We ran r²SCAN on La10 N3 Si8 (P6̄2m) and found that its lanthanum 5d density of states at the Fermi energy per eV per lanthanum atom is 0.33, its lanthanum 4f density of states at the Fermi energy per eV per lanthanum atom is 0.060, its silicon 3p density of states at the Fermi energy per eV per silicon atom is 0.18 and its nitrogen 2p density of states at the Fermi energy per eV per nitrogen atom is 0.050.
We ran r²SCAN on Fe1 In1 Mg3 N4 (P3m1) and found that its calculated energy band gap is 1.38 eV.
We ran r²SCAN on Cu2 Ge1 S4 Sr1 (C2) and found that its mean atomic volume is 21.2 A^3/atom. Experimentally, Cu2 Ge1 S4 Sr1 (P32) has a volume of 20.81 Å³/atom (diffraction).
When I4/mmm WSi2(001) on P-4m2 AlInAs2(100) [zincblende (110)] is calculated with r2SCAN+rVV10 (remark: this method failed a lab check: work of separation), the work of separation is 1.55 J m-2.
We ran r2SCAN+rVV10 on Bi5 La8 Sn1 (I4̄) and found that its average atomic basin volume of lanthanum from Bader analysis is 26.7 Å³, its average atomic basin volume of tin from Bader analysis is 43.2 Å³ and its average atomic basin volume of bismuth from Bader analysis is 44.2 Å³.
We ran r2SCAN+rVV10 on a (303̄1) slab of Al5 Ba1 (P6/mmm) and found that its vacuum work function is 3.40 eV.
We ran r²SCAN on HoPaSi2O8 (I-4m2) and found that its m_e* along c is 7.5 m0.
We ran r²SCAN on Hf1 In1 (P4/mmm) and found that its unscreened free-electron (Drude) plasma energy is 5.42 eV, its lowest principal unscreened plasma frequency is 4.44 eV, its energy of the lowest plasmon mode is 14.17 eV, its solar absorptance α_s (opaque) is 46 %, its visible transmittance T_vis at a film thickness of 10 nm is 26 % and its hyperbolic window width is 0.00 eV.
When As1 S2 (P1̄) is calculated with r2SCAN with spin–orbit coupling, the intrinsic S at T = 900 K (DOS scattering model) is -143 μV K⁻¹.
When Ag4 Mg2 Sr3 (C2/m) is calculated with r²SCAN, the bulk resistivity times mean free path along the axis where the product is largest is 30.9 ×10⁻¹⁶ Ω m².
We ran r2SCAN with HSE06 band edges on Li_Be in antifluorite diberyllium carbide and found that its ε(0/-1) − E_v is 0.05 eV and its E_c − ε(0/-1) is 1.86 eV.
When a (0 0 1) slab of Ag1 Cu1 (P4/nmm) is calculated with r²SCAN, the E_surf is 1.00 J m-2.
We ran HSE06 with spin–orbit coupling on the In₀.₅Ga₀.₅As₀.₉₃₇₅Sb₀.₀₆₂₅/In₀.₂₅Al₀.₇₅As₀.₅Sb₀.₅ interface, (001) orientation, at the in-plane lattice constant of InP and found that its conduction band step from In₀.₅Ga₀.₅As₀.₉₃₇₅Sb₀.₀₆₂₅ to In₀.₂₅Al₀.₇₅As₀.₅Sb₀.₅ is 0.951 eV, its valence band step from In₀.₂₅Al₀.₇₅As₀.₅Sb₀.₅ to In₀.₅Ga₀.₅As₀.₉₃₇₅Sb₀.₀₆₂₅ is -0.0684 eV, its calculated band gap E_g of In₀.₅Ga₀.₅As₀.₉₃₇₅Sb₀.₀₆₂₅ is 0.562 eV and its calculated band gap E_g of In₀.₂₅Al₀.₇₅As₀.₅Sb₀.₅ is 1.44 eV.
When Hf2CrMn (Fm-3m) (-3% uniaxial strain along [111], other dimensions held) is calculated with PBEsol, the average nearest-neighbor distance is 2.659 Å, the smallest first-neighbour distance of chromium is 2.664 Å and the longest Cr–neighbour distance in the first coordination sphere is 2.733 Å.
When Gd1 H2 N1 O5 (P2₁) is calculated with r2SCAN+rVV10 and HSE06, the maximum polar LO phonon wavenumber is 3737 cm-1.
We ran r²SCAN on Sr3Ag2Al9 (Immm) and found that its reflection dip wavelength λ_dip is 520 nm and its reflectivity at the dip wavelength is 60 %.